Calculated properties

Nb4Al4Si7C14 [P3m1], dilute solid solution of copper by r2SCAN -> solution enthalpy ΔH_sol of copper 2.05 eV, Cu solution enthalpy at saturation 2.21 eV
Sc10Si3As3 [P-62m] by r2SCAN -> ρλ along the worst axis 26.1 ×10⁻¹⁶ Ω m²
fluorite-type AuIn2 by r2SCAN -> resistivity ρ at 300 K 7.9 uOhm cm; vs expt.: resistivity 8 μΩ cm (295 K, quoted from Jan et al.)
anglesite (PbSO4) [Pnma] by r2SCAN -> degree of elongation of the equilibrium particle shape 1.14, flatness of the equilibrium crystal habit 1.08, area fraction of the dominant facet family in the Wulff shape 38 %, Wulff-averaged surface energy 0.32 J m⁻², E_form (5 nm NP) -1.552 eV/atom, sphericity of the Wulff shape 0.911
TlZnSbBr6 [P312] by LDA (remark: doubtful: it includes the strain energy of another functional's geometry) -> enthalpy of formation -0.96 eV/atom
BaCaSr2Au8 [C2/m] by r2SCAN (remark: doubtful: the cell and its end members may not have kept one structure) -> mixing energy relative to BaSrAu4 and CaSrAu4 in the Immm structure 10.53 meV/atom
KTlGeF6 [P312] by HSE06 -> calculated direct band gap 6.45 eV, calculated band gap with SOC 6.09 eV, calculated direct gap E_g,dir with spin-orbit coupling included 6.22 eV
V4WRu5 [P4/mmm] by r2SCAN -> stiffness matrix element C11 393 GPa, stiffness matrix element C12 193 GPa, stiffness matrix element C13 233 GPa, stiffness matrix element C33 343 GPa, stiffness matrix element C44 105 GPa, stiffness matrix element C66 106 GPa
MgPbSn2S3Se [Pm] by MN15 (remark: doubtful) -> calculated VBM–CBM gap 1.49 eV
MoMnGaC [P-6m2] by r2SCAN -> absorption cross section per unit volume of a small sphere in water from 400 to 700 nm 11 μm²/μm³, absorption cross section per unit volume of a small sphere in water from 700 to 1350 nm 4.6 μm²/μm³
MgGeP2 [P-4m2] by r2SCAN -> effective longitudinal optical phonon frequency 49 meV
Pb2TcBr8 [C2/m] by r2SCAN+rVV10 -> barycentre of the filled part of the Br 4p band referenced to the valence band edge E_v -1.98 eV